Nd₃TaO₇ [C222₁, #20] was studied in r2SCAN meta-GGA, where its volume per atom equals 14.7 A^3/atom. Experiment gives Nd3TaO7 (C2221) a volume of 14.38 Å³/atom (298 K, diffraction). Re₅Al₄Si₆ [I4, #79] was studied in r2SCAN meta-GGA, where its mass density equals 10.03 g/cm3, its E_compound − E_competing phases equals 44 meV atom⁻¹, its cohesive energy equals 5.74 eV per atom and its electronic DOS g(EF) equals 0.15 per eV per atom. Lu₃Ru₉Si₂B₄ [P6/mmm, #191] was studied in r2SCAN meta-GGA, where its mass density equals 10.25 g/cm3, its cohesive energy equals 6.32 eV per atom and its electronic DOS g(EF) equals 0.75 per eV per atom. ScP3O8F2 [P1] was studied in r2SCAN meta-GGA (remark: without LO-TO splitting), where its highest Γ-point phonon frequency equals 1243 cm-1. cubic cadmium sulphide [F-43m, #216] was studied in DFT (PBEsol), where its direction-averaged hole mass mh (harmonic mean) equals 0.264 mₑ, its G_VRH equals 17.50 GPa, its Hill-averaged Young's modulus equals 47.94 GPa, its elastic stiffness coefficient c11 equals 74.14 GPa and its elastic stiffness coefficient c12 equals 54.88 GPa. In experiments on CdS (P63mc), the Young's modulus is 45 GPa. In experiments on CdS (hexagonal, P63mc), the shear modulus is 15 GPa (polycrystal, 293 K). In experiments on CdS (phase not stated), the hole mass is 0.8 m_e (weighted average). Within DFT (PBEsol), NbRuPtTi [P4mm, #99] is found to have an elastic stiffness coefficient c33 of 339.0 GPa, an elastic stiffness coefficient c44 of 85.70 GPa, a polarization-averaged intraband plasma energy of 3.865 eV, a free-carrier plasma energy in the ab plane of 4.458 eV, a ħω_p,c of 2.254 eV and a product of resistivity and electron mean free path, averaged over directions of 18.34 10⁻¹⁶ Ω m². Within r2SCAN meta-GGA, SrBr₂ (strontium bromide) [I4₁/amd, #141] is found to have a volume per atom of 42.7 A^3/atom. Experimentally, SrBr2 (P4/n) has a volume of 32.08 Å³/atom (diffraction). Within r²SCAN+rVV10, Pb₃Sb₂Te₆ [P2/m, #10] is found to have a mass density of 6.93 g/cm3, an E_compound − E_competing phases of 30 meV atom⁻¹ and a cohesive energy of 3.02 eV per atom. K₃W₂Cl₉ (potassium nonachloroditungstate(III)) [R3m, #160] was studied in r2SCAN meta-GGA, where its net magnetization equals 0.00 μB/atom. LaCrGe₃ [P6₃/mmc, #194] was studied in DFT (PBE), where its mass density equals 7.06 g/cm3, its E_compound − E_competing phases equals -6 meV atom⁻¹, its cohesive energy equals 4.36 eV per atom and its electronic DOS g(EF) equals 0.43 per eV per atom. Within PET-OMAD-S (machine-learned potential), fluorite-type platinum dialuminide is found to have a bulk modulus B0 of 133 GPa. KAgS [P6₃/mmc, #194] was studied in r²SCAN+rVV10, where its mass density equals 4.11 g/cm3, its E_compound − E_competing phases equals -19 meV atom⁻¹ and its cohesive energy equals 3.18 eV per atom. Within r²SCAN+rVV10, LuFeO₃ [P6₃/mmc, #194] is found to have a calculated minimum vertical gap between the valence and conduction bands of 1.34 eV. In the lab, LuFeO3 (Pnma) shows an optical gap of 2.06 eV (taking the gap as direct, at an unstated temperature, from a Tauc plot of absorbance, on a powder). Within PET-OMat-S (machine-learned potential), Ti₂NiSi₃ [C222, #21] is found to have a lowest zone-centre optic mode frequency (negative when imaginary) of -49.93 cm-1. Within r2SCAN meta-GGA, Sr₂Ca₃Mn₃O₁₂ [I4mm, #107] is found to have a formation energy per atom of -2.49 eV per atom. Within r2SCAN meta-GGA, V₆Au₄Al₂C₃ [R-3m, #166] is found to have a formation energy per atom of -0.44 eV per atom. Ni₂TeO₆ [P312, #149] was studied in r2SCAN meta-GGA, where its net magnetization equals 0.00 μB/atom. AuVF₇ [C2/m, #12] was studied in r²SCAN+U, where its calculated minimum vertical gap between the valence and conduction bands equals 0.86 eV. Within r2SCAN meta-GGA, K₄CuNiS₄ [I222, #23] is found to have a formation energy per atom of -0.99 eV per atom. Pt₂Ga₃ [P-3m1, #164] (keeping the Pt₂Cu₃ lattice) was studied in DFT (PBEsol), where its calculated E_gap equals 0.00 eV. Within PBEsol+DMFT at 600 K, FeO₂ (iron dioxide) [P-31m, #162] (double counting: following, kelvin: 600) is found to have a relative DMFT spectral weight of the magnetic ions at the poorer gap edge (taken as 0 for no gap or a gap set by a wide band) of 0.0 %. Within r²SCAN+rVV10, CaBiO₂I [I4mm, #107] is found to have a volume per atom of 21.0 A^3/atom. Within DFT (PBE), Ge3Si13 [Cm] (-0.8% biaxial strain in the (001) plane) is found to have an effective mass of electrons of 0.28 mₑ. A neutral Cu-on-Ru antisite in RuCuAl4 [R-3m] (24-atom cell, from the pure elements) was studied in PET-MAD-S 1.6 (machine-learned potential), where its formation enthalpy equals 0.57 eV. Within HSE06 hybrid DFT, NaCuZnTe₂ [I-4m2, #119] is found to have a calculated E_gap of 1.43 eV. Within r²SCAN+rVV10, AgMn₃Se₄ [I-42m, #121] is found to have a mass density of 4.91 g/cm3, an E_compound − E_competing phases of 74 meV atom⁻¹, a cohesive energy of 3.70 eV per atom and an electronic DOS g(EF) of 0.31 per eV per atom. Ag₂SiO₃ (silver metasilicate) [Cmcm, #63] was studied in DFT (PBEsol) (remark: doubtful), where its ⟨ε∞⟩ equals 4.588 and its directionally averaged long-wavelength refractive index equals 2.142. Within r²SCAN+D4, RhO(OH) (rhodium oxyhydroxide) [Pmn2₁, #31] is found to have a volume per atom of 8.2 A^3/atom. Within PBE0@PBE, a (100) slab of anatase hafnia [I4₁/amd, #141] (6.0 Å thick film) is found to have a surface electron affinity of 1.46 eV. In the lab, HfO2 (phase not stated) shows a surface electron affinity of 2.5 eV. fcc calcium (biaxially strained by +2% in the (111) plane, cell otherwise fixed) was studied in DFT (PBEsol), where its phonon-limited basal-plane resistivity at room temperature equals 8.310 micro-ohm cm and its mean free path of electrons at room temperature equals 17.59 nm. When unstrained Ca (fcc, Fm-3m) is measured, the resistivity is 3.43 μΩ cm. B₂NAs [P-4m2, #115] (+2% isotropic strain within the (001) plane) was studied in DFT (PBEsol), where its volume per atom equals 9.8 A^3/atom. ZrNBr [I-4m2] was studied in r2SCAN meta-GGA, where its ion-clamped dielectric constant equals 5.24.